Within PET-OMAD-S (machine-learned potential), niobium monoarsenide (I4₁md) (P = 10 GPa) is found to have a B_0 of 202 GPa. When NbAs (tetragonal, I41md) is measured, the bulk modulus is 179.6 GPa (powder, 300 K, high-pressure XRD).